Simulation summary

Sr₃PtBi₃ (No. 12) by r²SCAN+rVV10 -> energy above the convex hull 72 meV per atom, cohesive energy of the solid 3.68 eV/atom, density of states at the Fermi energy 0.41 per eV per atom, γ_band 6.79 mJ/(mol K²), mass per unit volume 8.09 g/cm³, formation energy E_f calculated with spin–orbit coupling (SOC) -0.856 eV/atom
MgScHfFe (P4mm), (110) surface, 8.6 Å film by PBEsol+DMFT -> γ 6.016 mJ/(mol K²)
Co₃Ni₅ (No. 65) by r²SCAN -> energy above the convex hull 17 meV per atom, cohesive energy of the solid 4.68 eV/atom, density of states at the Fermi energy 0.80 per eV per atom, γ_band 15.04 mJ/(mol K²), mass per unit volume 9.19 g/cm³
Sm₃Co₃Ga (No. 63) by r²SCAN -> density of states at the Fermi energy 0.67 per eV per atom, γ_band 10.99 mJ/(mol K²), mass per unit volume 8.24 g/cm³, total magnetic moment without the 4f contribution 0.00 μB per formula unit
BaRhS₂ (No. 63) by r²SCAN+rVV10 -> energy above the convex hull 112 meV per atom, cohesive energy of the solid 4.96 eV/atom, density of states at the Fermi energy 0.46 per eV per atom, γ_band 4.32 mJ/(mol K²), mass per unit volume 5.17 g/cm³
TaTiW₄ (No. 12) by PBEsol+DMFT -> γ 9.504 mJ/(mol K²)
Y₂In₃Ge₃ (No. 47) by r²SCAN -> energy above the convex hull 80 meV per atom, cohesive energy of the solid 3.83 eV/atom, density of states at the Fermi energy 0.44 per eV per atom, γ_band 8.32 mJ/(mol K²), mass per unit volume 6.91 g/cm³
MgNbPt₆ (No. 123) by r²SCAN -> energy above the convex hull 0.0 meV per atom, cohesive energy of the solid 6.01 eV/atom, density of states at the Fermi energy 0.49 per eV per atom, γ_band 9.12 mJ/(mol K²), mass per unit volume 17.36 g/cm³, formation energy E_f calculated with spin–orbit coupling (SOC) -0.708 eV/atom
Tb₃Ni₆Ga₂ (No. 229) by r²SCAN -> energy above the convex hull 0.0 meV per atom, density of states at the Fermi energy 0.69 per eV per atom, γ_band 18.0 mJ/(mol K²), mass per unit volume 9.31 g/cm³
TiZrGe (No. 46) by PBEsol+DMFT (remark: doubtful: differences from other cells or methods may come from unequal k-meshes, smearings or other settings) -> γ 4.839 mJ/(mol K²)
Sc₂Ge₅ (No. 59) by PET-MAD, harmonic, on a structure that the potential relaxed and DFT didn't -> first phononic band gap edge ratio from a machine-learned interatomic potential (upper/lower, 1 when there is no gap) 1, ZPE (MLIP) 30.0 meV per atom, vibrational entropy at 298 K from a machine-learning potential 235.9 J/(mol K)
Ni3Sn-type Ni₃In by PBEsol+DMFT -> γ 28.112 mJ/(mol K²); vs experiment: Sommerfeld coefficient = 51.6 mJ/(mol K²) (with the phonons' share taken from Ni₃Sn, at a low temperature, from the heat capacity, on a sintered polycrystal)
SrCaAl₂Si₂N₆ (No. 1) by r²SCAN -> phonon contribution to the entropy (T = 50 K) 7 J/(mol K), phonon contribution to the entropy (T = 100 K) 32 J/(mol K), phonon contribution to the entropy (T = 200 K) 101 J/(mol K), phonon contribution to the entropy (T = 298 K) 168 J/(mol K), phonon contribution to the entropy (T = 600 K) 330 J/(mol K), phonon contribution to the entropy (T = 1000 K) 470 J/(mol K)
SrIr₂Sb₂ (No. 129) by r²SCAN -> energy above the convex hull 24 meV per atom, cohesive energy of the solid 4.81 eV/atom, density of states at the Fermi energy 0.42 per eV per atom, γ_band 4.95 mJ/(mol K²), mass per unit volume 10.74 g/cm³, formation energy E_f calculated with spin–orbit coupling (SOC) -0.562 eV/atom
TiTaWAl (No. 99) by PBEsol+DMFT -> γ 6.384 mJ/(mol K²)
AgPdSe₃ (No. 12) by r²SCAN -> energy above the convex hull 60 meV per atom, cohesive energy of the solid 3.09 eV/atom, density of states at the Fermi energy 0.35 per eV per atom, γ_band 4.05 mJ/(mol K²), mass per unit volume 6.84 g/cm³
YCu₄Au₈ (No. 139) by r²SCAN, harmonic, at constant volume -> harmonic phonon specific heat Cph at 298 K using the r2SCAN functional 316 J/(mol K)
MnTh₂N₃ (No. 71) by r²SCAN, harmonic, at constant volume -> harmonic phonon specific heat Cph at 298 K using the r2SCAN functional 123.6 J/(mol K)
TiNiCuAl (F-43m), at 12 GPa by PBEsol+DMFT -> γ 4.988 mJ/(mol K²)
ZrNb₂ReS₈ (No. 156) by PBEsol+DMFT (remark: doubtful: the k-mesh, or the interpolation on it, may be too coarse) -> γ 21.23 mJ/(mol K²)
Zr₂TaB₆ (No. 191) by r²SCAN -> energy above the convex hull 13 meV per atom, cohesive energy of the solid 7.22 eV/atom, density of states at the Fermi energy 0.20 per eV per atom, γ_band 4.23 mJ/(mol K²), mass per unit volume 8.03 g/cm³, formation energy E_f calculated with spin–orbit coupling (SOC) -0.941 eV/atom
FePd₃Al₄ (No. 123) by r²SCAN -> energy above the convex hull 36 meV per atom, cohesive energy of the solid 4.64 eV/atom, density of states at the Fermi energy 0.35 per eV per atom, γ_band 6.56 mJ/(mol K²), mass per unit volume 7.34 g/cm³
Ba₂N₂F (No. 15) by r²SCAN -> energy above the convex hull 15 meV per atom, cohesive energy of the solid 4.61 eV/atom, density of states at the Fermi energy 0.36 per eV per atom, γ_band 4.25 mJ/(mol K²), mass per unit volume 5.39 g/cm³
La₂Pd₃AgGa₄ (No. 115) by r²SCAN -> energy above the convex hull 24 meV per atom, cohesive energy of the solid 4.20 eV/atom, density of states at the Fermi energy 0.63 per eV per atom, γ_band 14.9 mJ/(mol K²), mass per unit volume 8.18 g/cm³
Ba₂Ta₂O₇ (No. 63) by r²SCAN -> phonon contribution to the entropy (T = 50 K) 24 J/(mol K), phonon contribution to the entropy (T = 100 K) 77 J/(mol K), phonon contribution to the entropy (T = 200 K) 178 J/(mol K), phonon contribution to the entropy (T = 298 K) 258 J/(mol K), phonon contribution to the entropy (T = 600 K) 427 J/(mol K), phonon contribution to the entropy (T = 1000 K) 561 J/(mol K)
YScRu2 (Fm-3m) by r²SCAN -> energy above the convex hull 44 meV per atom, cohesive energy of the solid 5.58 eV/atom, density of states at the Fermi energy 0.64 per eV per atom, γ_band 6.00 mJ/(mol K²), mass per unit volume 7.82 g/cm³
ScAl₃ (No. 166) by GGA-PBEsol -> mean coefficient of linear thermal expansion at room temperature 12.45 ppm/°C, heat-capacity-weighted average of the mode Grüneisen parameters at room temperature 1.568, heat capacity Cp at room temperature 91.12 J/(mol K), absolute entropy at 298.15 K 93.24 J/(mol K); vs experiment: ScAl3 (Pm-3m): linear thermal expansion coefficient = 16 10⁻⁶/K (polycrystal, 298 to 1173 K, push-rod dilatometry)
CrAu₈Al₂ (No. 12) by r²SCAN -> energy above the convex hull 27 meV per atom, cohesive energy of the solid 3.65 eV/atom, density of states at the Fermi energy 0.29 per eV per atom, γ_band 7.6 mJ/(mol K²), mass per unit volume 15.11 g/cm³, formation energy E_f calculated with spin–orbit coupling (SOC) -0.203 eV/atom
a-Co-B (27 at.% B, balance Co) by r²SCAN (remark: a learned potential made the glass) -> phonon contribution to the entropy at room temperature 2.84 k_B per atom, vibrational zero-point energy 52.8 meV per atom
WTiO₄ (No. 109) by PBEsol+DMFT -> γ 8.574 mJ/(mol K²)
TiCo₄Ga₃ (No. 139) by r²SCAN -> energy above the convex hull 5 meV per atom, cohesive energy of the solid 4.36 eV/atom, density of states at the Fermi energy 0.28 per eV per atom, γ_band 5.28 mJ/(mol K²), mass per unit volume 8.53 g/cm³
amorphous Ge43Te38Se19 by r²SCAN+rVV10 (remark: a learned potential made the glass) -> phonon contribution to the entropy at room temperature 5.28 k_B per atom, vibrational zero-point energy 22.9 meV per atom